Calculated properties

CsAgZrS3 (Cmcm) by r²SCAN → calculated band gap 1.09 eV
Föppl-structure dilithium peroxide, +1.5% biaxial strain parallel to (11-20) by GLLB-SC → calculated band gap 4.33 eV [observed: unstrained LiO (P63/mmc): optical gap 3.0 eV (powder, 295 K, UV/Vis diffuse reflectance)]
fluorite CdF2 (Fm-3m) by HSE06 → calculated band gap 5.26 eV [observed: band gap 8.0 eV (approximate value)]
zinc-blende beryllium selenide (F-43m) by GW (G0W0@PBE) → calculated band gap 3.73 eV [observed: band gap 4.3 eV (adamantine, 300 K)]